Experimental results

Ni(OH)2 (β, P-3m1, Z = 1) by measurement -> unit cell volume 38.78 Å³
SnS (Pnma, 8 atoms per cell, 295 K, powder XRD) by measurement -> unit cell volume 192.1 Å³
HfOs2 (P63/mmc, 12 atoms per cell, polycrystal, powder X-ray diffraction) by measurement -> unit cell volume 197.9 Å³
CaSn2F6 (P-1, Z = 2, diffraction) by measurement -> unit cell volume 301.2 Å³
Tl2Ba2CuO6 (2021, tetragonal, I4/mmm, Z = 2, ceramic, 298 K, Cu-rich starting composition, powder x-ray diffraction) by measurement -> unit cell volume 344.7 Å³
Lu2CoGa8 (tetragonal Ho2CoGa8 type, P4/mmm, Z = 1, powder XRD) by measurement -> unit cell volume 190.6 Å³
KCoF3 (perovskite, Pm-3m, 5 atoms per cell) by measurement -> unit cell volume 67.37 Å³
NbIrSn (F-43m, Z = 4) by measurement -> unit cell volume 235.8 Å³
GdInAg2 (Fm-3m, 16 atoms per cell, diffraction) by measurement -> unit cell volume 337.9 Å³
CuH4Cl2O2 (Pmna, 18 atoms per cell, 100 K, diffraction) by measurement -> unit cell volume 220.3 Å³
LaRu4P12 (filled skutterudite, Im-3, Z = 2) by measurement -> unit cell volume 523.7 Å³
UO2 (fluorite, Fm-3m, Z = 4) by measurement -> unit cell volume 163.8 Å³
FeCr2O4 (chromite (spinel), Fd-3m, 56 atoms per cell) by measurement -> unit cell volume 580.1 Å³
BaMnBiF (tetragonal ZrCuSiAs-type, P4/nmm, Z = 2, 173 K, single crystal X-ray diffraction) by measurement -> unit cell volume 201.7 Å³
YbAu (Pm-3m, 2 atoms per cell, diffraction) by measurement -> unit cell volume 46.04 Å³
SbH13C4SI5N (P212121, 100 atoms per cell, 293 K, diffraction) by measurement -> unit cell volume 1709 Å³
Zr(MnGe)6 (P6/mmm, Z = 1, powder, X-ray diffraction) by measurement -> unit cell volume 187 Å³
HoNiSb (F-43m, 12 atoms per cell, powder) by measurement -> unit cell volume 245.5 Å³
ScCu (alloy, Pm-3m, 2 atoms per cell, X-ray powder diffraction) by measurement -> unit cell volume 34.28 Å³
SrP2H6O9 (P-1, Z = 2, diffraction) by measurement -> unit cell volume 381.7 Å³
Te3SeO8 (P-1, Z = 2, diffraction) by measurement -> unit cell volume 351.4 Å³
CrNbSi (Fe2P type, P-62m, Z = 3, X-ray diffraction) by measurement -> unit cell volume 126.6 Å³
Cs2GeF6 (K2PtCl6 type, Fm-3m, 36 atoms per cell) by measurement -> unit cell volume 726.6 Å³
Co2TiSn (AlCu2Mn type, Fm-3m, Z = 4, powder) by measurement -> unit cell volume 222.5 Å³
Y2MoSe3O12 (P-1, 36 atoms per cell, 298 K, diffraction) by measurement -> unit cell volume 469.3 Å³
Ba4LiGa5Se12 (P-421c, Z = 2, 93 K, diffraction) by measurement -> unit cell volume 1203 Å³
BaMnF6 (BaGeF6 type, R-3m, hexagonal axes, Z = 3, X-ray powder diffraction) by measurement -> unit cell volume 331.7 Å³
LiPt7 (Fm-3m, 32 atoms per cell, diffraction) by measurement -> unit cell volume 461 Å³
Ba3P2O8 (R-3m, hexagonal axes, 39 atoms per cell, 300 K, diffraction) by measurement -> unit cell volume 570.4 Å³
GaAs (zincblende, F-43m, Z = 4, 300 K) by measurement -> unit cell volume 180.7 Å³
PbMnTeO6 (P312, 9 atoms per cell, 300 K, neutron powder diffraction) by measurement -> unit cell volume 121.6 Å³
Cr5Ge3 (D8_m (W5Si3 type), I4/mcm, 32 atoms per cell) by measurement -> unit cell volume 423.5 Å³